Task: estimate the HSE result for FeInMn2 (space group F-43m, #216) (remark: not the ground state).
Answer: elastic stiffness coefficient c44 81.15 GPa, maximum spin magnetic moment on a single atom 4.418 Bohr magnetons and Poisson's ratio (Voigt–Reuss–Hill average) 0.297

Task: estimate the r²SCAN result for a Mn3Ni(0001) slab (space group P63/mmc, #194) (outermost layer Mn3Ni, subsurface Mn3Ni).
Answer: m_loc of the uppermost Mn sites 3.84 Bohr magnetons and m_loc of the uppermost Ni sites 0.35 Bohr magnetons

Task: estimate the r2SCAN+U result for PbMn2O6 (space group P-31m).
Answer: ab-plane effective electron mass 1.0 m_0 and electron effective mass along c 0.62 m_0

Q: What does r²SCAN give for Ni8Pt2Ru (space group P-1, #2)?
A: The average atomic basin volume of nickel from Bader analysis is 10.4 Å³, the average atomic basin volume of ruthenium from Bader analysis is 14.0 Å³ and the average atomic basin volume of platinum from Bader analysis is 16.5 Å³.

Q: What does HSE give for IrTe6Ti3 (space group R-3, #148)?
A: The max abs(m) in Ti atomic spheres is 0.83 Bohr magnetons.

Task: estimate the r²SCAN result for Si at the Al position (next to 6 Al, 2 Cu and 6 Ni) in Al6CoCu2Ni3 (space group Amm2, #38) (1 in 12).
Answer: ΔE_sub 0.60 eV

Task: estimate the r²SCAN result for Au2MgPd5 (space group Pbam, #55).
Answer: worst-axis ρ_0λ 15.5 ×10⁻¹⁶ Ω m²

Q: What does r²SCAN give for CdO (space group R3m, #160)?
A: The F_vib(50 K) is 46 meV/atom, the F_vib(100 K) is 42 meV/atom, the F_vib(200 K) is 25 meV/atom, the F_vib(298 K) is -1 meV/atom, the F_vib(600 K) is -121 meV/atom and the F_vib(1000 K) is -337 meV/atom.

Q: What does MS-PBEl give for SrCaPd2Zn (space group Imm2)?
A: The N(E) within ~0.2 eV of E_F is 0.407 states/eV per atom.

Task: estimate the GGA-PBEsol result for Zn at the Al position (site 1 of 5) in Al5As2GaP4 (space group P3m1, #156) (5% Zn).
Answer: computed largest energy gap near the Fermi level 0.881 eV and computed occupied-unoccupied gap 0.000 eV

Q: What does r2SCAN+rVV10 give for dolomite CaMg(CO3)2 (space group R-3)?
A: The average volume per atom is 10.5 A^3/atom.
As measured, it has a volume of 10.65 Å³/atom (diffraction).

Q: What does r²SCAN give for the (001) surface of BaRhN (space group P42/mmc) (ending in half a plane of Ba over RhN)?
A: The mean of the two principal surface stresses (tension positive) is 1.1 N/m.

Q: What does r2SCAN+U give for Cl6Fr2NaU (space group Fm-3m, #225)?
A: The average volume per atom is 33.5 A^3/atom.

Q: What does LDA give for cubic perovskite O3SiSr?
A: The average volume per atom is 9.6 A^3/atom.
Measurements on O3SiSr (C2/c) find a volume of 14.92 Å³/atom (293 K, diffraction).

Task: estimate the r²SCAN result for AsLaPt3 (space group P4/nmm, #129).
Answer: E_form -1.00 eV/atom

Task: estimate the HSE result for the complex formed by Li at the Ga position and C at the Ga position in GaN.
Answer: association energy for C_Ga^• + Li_Ga^× → (C_Ga-Li_Ga)^• (positive if bound) 1.51 eV, association energy for C_Ga^• + Li_Ga′ → (C_Ga-Li_Ga)^× (positive if bound) 1.70 eV and association energy for C_Ga^• + Li_Ga′′ → (C_Ga-Li_Ga)′ (positive if bound) 1.49 eV

Task: estimate the r²SCAN result for a Na2S2Zn(110) slab (space group Ibam, #72) (outermost layer Na, subsurface S, from the bulk band edges).
Answer: surface electron affinity χ 0.84 eV

Task: estimate the r2SCAN with HSE06 band edges result for Mg on La's site in SrLaInO4 (space group Pca21).
Answer: number of singly occupied orbitals in the +1 charge state 0.00, number of singly occupied orbitals in the 0 charge state 1 and number of singly occupied orbitals in the -1 charge state 0.00

Task: estimate the r²SCAN result for S4Sc3 (space group Cmmm, #65).
Answer: average volume per atom 19.9 A^3/atom

Q: What does HSE give for AlGa7N8 (space group P3m1, #156)?
A: The computed band gap is 3.48 eV.

Q: What does r2SCAN with HSE06 band edges give for N at the Sb position in PtSbSi (space group Pbca, #61) (in the growth that favours it most) (remark: further charges may be stable)?
A: The defect formation enthalpy with the Fermi energy at midgap is 4.87 eV.

Q: What does r²SCAN give for Y2NiSi (space group Amm2)?
A: The unscreened Drude plasma energy is 2.40 eV, the lowest unscreened intraband plasma energy over electric-field directions is 1.40 eV, the first (lowest) plasmon energy is 14.27 eV, the −ε′/ε″ (633 nm) is 0.06, the solar absorptivity of the opaque material is 45 % and the VLT (10 nm film) is 30 %.

Task: estimate the r²SCAN result for Cu4Ga8La (space group I4/mmm, #139).
Answer: ε_2 at 3 eV excluding the intraband (Drude) term 16 and ε_2 at 5 eV excluding the intraband (Drude) term 7.9

Q: What does r2SCAN+rVV10 give for orange HgI2 (space group P42/nmc)?
A: The modulus of elasticity in shear is 6 GPa and the Young's modulus E is 15 GPa.
As measured, HgI2 (tetragonal, P42/nmc) has a shear modulus of 5.85 GPa (293 K, Hill average from single-crystal constants, ultrasonic pulse).

Task: estimate the r²SCAN result for HfVPd14 (space group P4/mmm).
Answer: DOS(E_F) 0.97 per eV per atom

Task: estimate the r2SCAN+rVV10 result for a-SnO2-ZnO (molar ratio 51:49) (remark: a learned potential made the glass).
Answer: ρ 6.23 g/cm^3

Task: estimate the r2SCAN+SOC result for hole-type charge carriers in double perovskite GeLa2MgO6.
Answer: maximum PF/τ at room temperature 50 ×10¹⁰ W/(m K² s), maximum PF/τ at 600 K 64 ×10¹⁰ W/(m K² s) and maximum PF/τ at 900 K 68 ×10¹⁰ W/(m K² s)

Task: estimate the r²SCAN result for Cu2CdSiSe4 (space group Pmn21).
Answer: average static dielectric constant 10.6, mean polar phonon frequency 24 meV and average phonon energy ⟨ħω⟩ 20 meV

Q: What does r2SCAN+rVV10 give for YSbSe4 (space group Cm)?
A: The average volume per atom is 27.0 A^3/atom.

Q: What does r2SCAN+rVV10 give for S2Se3Sn6Te (space group C2/m, #12)?
A: The solar absorptivity of the opaque material is 49 %, the VLT (10 nm film) is 17 %, the energy width ΔE of the hyperbolic window is 0.00 eV and the avg. Im ε_inter for λ from 800 to 2500 nm is 13.

Task: estimate the r2SCAN+rVV10 result for AgAl2Br8Rb (space group P-3, #147).
Answer: computed band gap 3.66 eV

Task: estimate the r2SCAN+rVV10 result for CmH2I (space group R-3m, #166).
Answer: electron effective mass m* 3.70 m_0